Computed values

formula, symmetry, expt., theory, volume [Å³/atom]
La2Zr2O7, C2/m, La2Zr2O7 (Fd-3m): volume 14.35 Å³/atom (diffraction), CHGNet 0.3.0 (machine-learned potential), 18.7
CoNi2Pt7, No. 10, -, r2SCAN, 14.2